We ran r2SCAN+rVV10 shifted to the HSE06 gap on K<sub>2</sub>PuSe<sub>3</sub> [C2/m] and found that its theoretical absorption onset energy minus bandgap is 0.16 eV, its lowest photon energy with direct absorption coefficient α<sub>dir</sub> ≥ 10 μm⁻¹ is 1.69 eV, its optical absorption coefficient for vertical transitions at a wavelength of 589 nm is 20 per μm and its ideal solar cell efficiency for a 0.5 μm thick absorber with direct absorption only is 28.0 %.

When the (100) surface of Bi2(SeO3)3 [P21/c] (ending in O over Se) is calculated with r²SCAN, the theoretical surface electronic gap is 3.84 eV.

When MgAgZn<sub>2</sub> [Pmmn] is calculated with r²SCAN, the EFG tensor eigenvalue V<sub>zz</sub> for Mg is 0.39 ×10²¹ V/m², the EFG asymmetry parameter η at the Mg site is 0.24, the magnitude of C<sub>Q</sub>(Mg) is 1.86 MHz, the highest zero-field quadrupole resonance frequency of the Mg nuclei is 0.551 MHz, the EFG tensor eigenvalue V<sub>zz</sub> for Ag is -1.37 ×10²¹ V/m² and the EFG asymmetry parameter η at the Ag site is 0.08.

We ran rVV10 on a 2D slab of ThSe<sub>2</sub>Cl<sub>2</sub> [C2/m] (1-layer) and found that its formation enthalpy is -1.64 eV per atom.

When barium cuprate (BaCuO<sub>2</sub>) [P6<sub>3</sub>/mmc] is calculated with r2SCAN+U, the ΔE<sub>hull</sub> is 213 meV atom⁻¹ and the ρ is 4.40 g/cm^3.

When La<sub>4</sub>Cu<sub>2</sub>N [I4/mmm] is calculated with r²SCAN, the imaginary dielectric function ε<sub>2</sub> (interband only) at 0.5 eV is 42, the imaginary dielectric function ε<sub>2</sub> (interband only) at 0.75 eV is 24, the imaginary dielectric function ε<sub>2</sub> (interband only) at 1 eV is 23, the imaginary dielectric function ε<sub>2</sub> (interband only) at 1.25 eV is 16, the imaginary dielectric function ε<sub>2</sub> (interband only) at 1.5 eV is 14 and the imaginary dielectric function ε<sub>2</sub> (interband only) at 2 eV is 16.

We ran HSE06 on RbCdRuBr<sub>6</sub> [C2] and found that its maximum absolute local magnetic moment on Ru (atomic-sphere integration) is 0.81 μ_B.

We ran r²SCAN on CaRu<sub>2</sub>B<sub>6</sub> [Immm] and found that its average interband ε₂ between 800 and 2500 nm is 36.

We ran r²SCAN on Cu<sub>2</sub>ZrTe<sub>3</sub> [C2/m] (pressurized to 4 GPa) and found that its maximum distance from Zr to its first-shell neighbors is 3.035 Å and its (V − V<sub>0</sub>)/V<sub>0</sub> is -7.373 %.

We ran r2SCAN+rVV10 on C<sub>4</sub>H<sub>11</sub>NO<sub>6</sub>P<sub>2</sub> [P-1] and found that its ΔE<sub>hull</sub> is 91 meV atom⁻¹, its atomization energy per atom is 4.45 eV per atom and its ρ is 1.90 g/cm^3.

When Pd<sub>2</sub>PtCu [Cmmm] is calculated with r²SCAN, the average Pd Bader charge is -0.03 e, the average Pt Bader charge is -0.26 e and the average Cu Bader charge is 0.33 e.

We ran HSE06 on a selenium self-interstitial in Be<sub>2</sub>SeS [I-42d] and found that its (+2/+1) double donor level above the valence band is 0.64 eV, its (+2/+1) double donor level below the conduction band is 3.05 eV, its (+1/0) donor level above the valence band is 0.68 eV and its (+1/0) donor level below the conduction band is 3.01 eV.

When Au<sub>3</sub>Sn [Fm-3m] is calculated with HSE06, the DOS within ~0.2 eV of E<sub>F</sub> is 0.210 states/eV per atom and the Fermi velocity averaged over the Fermi surface is 11.61 10⁵ m/s.

When MgNbNi<sub>2</sub> [P4/mmm] is calculated with r²SCAN, the theoretical band gap E<sub>g</sub> is 0.00 eV.

When Er<sub>4</sub>Os<sub>7</sub>Ge<sub>6</sub> [Im-3m] is calculated with r²SCAN, the formation enthalpy is -0.49 eV per atom.

When Ce3AgSiS7 [P63] is calculated with r²SCAN, the ΔE<sub>hull</sub> is 0.0 meV atom⁻¹, the atomization energy per atom is 5.13 eV per atom and the ρ is 4.79 g/cm^3.

When a neutral iron monovacancy in Fe<sub>2</sub>NiAl<sub>3</sub> [Pmmm] is calculated with r²SCAN, the change in net magnetic moment per vacancy is 2.23 μ_B.

When RuIrF<sub>6</sub> [R-3] is calculated with HSE06, the theoretical direct band gap is 2.49 eV.

When Ti3NbAu2C2 [P3m1] is calculated with r²SCAN, the elastic constant C<sub>11</sub> is 284 GPa, the elastic constant C<sub>12</sub> is 126 GPa, the elastic constant C<sub>13</sub> is 117 GPa, the elastic constant C<sub>33</sub> is 318 GPa, the elastic constant C<sub>44</sub> is 48.4 GPa and the elastic constant C<sub>14</sub> is -1.4 GPa.

When ScZrRu<sub>2</sub> [P4/mmm] is calculated with r²SCAN, the volume is 16.8 Å³ per atom.

When rhabdophane-type samarium phosphate [P6<sub>4</sub>22] (temperature: 600 K) is calculated with r²SCAN, the frequency at which the normalised accumulated lattice thermal conductivity reaches 50% is 58 1/cm and the frequency at which the normalised accumulated lattice thermal conductivity reaches 90% is 298 1/cm.

When Sn<sub>2</sub>Hg<sub>4</sub>Se<sub>5</sub>Te [P3m1] is calculated with PET-OMAD-S (machine-learned potential), the bulk modulus B is 30 GPa.

We ran HSE06 on the S 2p3/2 core level of Ag3AsS4 [Pmn21] and found that its E<sub>B</sub> measured from E<sub>VBM</sub> is 160.90 eV.

When Co<sub>2</sub>Ga<sub>3</sub> [P-3m1] is calculated with r2SCAN+DMFT at 600 K with a fixed double counting, paramagnetic, the charge gap of the paramagnetic DMFT solution is 0.0 eV, the DFT+DMFT mass enhancement factor is 1.41, the maximum instantaneous local moment along a single axis (DMFT) is 1.39 μ_B and the largest long-lived local moment along one axis in paramagnetic DMFT is 0.21 μ_B.

As measured, EuSe2 (I4/mcm) has a = 6.396, c = 7.859 Å (tetragonal, single crystal, 273 K, single-crystal X-ray diffraction). When EuSe2 [I4/mcm] is calculated with vdW-DF2, the unit-cell edge length a is 6.595 Å and the unit cell dimension c is 7.921 Å.

When NiTi<sub>3</sub>S<sub>6</sub> [R-3] is calculated with r²SCAN, the nickel 3d occupation number per atom is 8.6, the occupied Ni 3d band center relative to the Fermi level is -2.47 eV, the titanium 3d occupation number per atom is 2.7, the occupied Ti 3d band center relative to the Fermi level is -3.42 eV, the sulfur 3p occupation number per atom is 4.6 and the occupied S 3p band center relative to the Fermi level is -3.98 eV.

We ran r2SCAN+rVV10 on a film of MgB<sub>2</sub>(0001) [P6/mmm] on Ti<sub>3</sub>InN(111) [Pm-3m], lattice match 2 and found that its shortest interatomic distance across the interface is 2.32 Å.

We ran r2SCAN+rVV10 shifted to the HSE06 gap on GeCPH<sub>6</sub>Cl<sub>3</sub> [P1] and found that its lowest photon energy with direct absorption coefficient α<sub>dir</sub> ≥ 1 μm⁻¹ is 4.05 eV, its theoretical absorption onset energy minus bandgap is 0.06 eV, its lowest photon energy with direct absorption coefficient α<sub>dir</sub> ≥ 10 μm⁻¹ is 4.27 eV, its optical absorption coefficient for vertical transitions at a wavelength of 589 nm is 0.00 per μm and its ideal solar cell efficiency for a 0.5 μm thick absorber with direct absorption only is 0.0 %.

When Zr6Co2N [C2/m] is calculated with r²SCAN, the ρ is 6.98 g/cm^3, the formation energy ΔE<sub>cp</sub> relative to the most competing phases is 21 meV atom⁻¹, the atomization energy per atom is 5.96 eV per atom and the density of states at the Fermi level is 0.76 per eV per atom.

We ran HSE06+SOC on electrons in BaSi [Cmcm] and found that its thermoelectric power at 300 K and a carrier density of 1e+18 cm⁻³ is -3 μV/K, its thermoelectric power at 300 K and a carrier density of 1e+19 cm⁻³ is -3 μV/K, its thermoelectric power at 300 K and a carrier density of 1e+20 cm⁻³ is -4 μV/K and its thermoelectric power at 300 K and a carrier density of 1e+21 cm⁻³ is -9 μV/K.

When RbPb<sub>2</sub>PuBr<sub>8</sub> [P2/m] is calculated with r2SCAN+U, the plutonium 5f occupation number per atom is 5.2, the band center ε_5f − E<sub>VBM</sub> of occupied Pu states is -0.67 eV, the bromine 4p occupation number per atom is 5.4 and the band center ε_4p − E<sub>VBM</sub> of occupied Br states is -1.86 eV.

When conduction-band electrons in Ba<sub>2</sub>SnTe<sub>3</sub> [C2/c] is calculated with r2SCAN+SOC, the thermoelectric power at 600 K and a carrier density of 1e+18 cm⁻³ is -628 μV/K, the thermoelectric power at 600 K and a carrier density of 1e+19 cm⁻³ is -430 μV/K, the thermoelectric power at 600 K and a carrier density of 1e+20 cm⁻³ is -238 μV/K and the thermoelectric power at 600 K and a carrier density of 1e+21 cm⁻³ is -86 μV/K.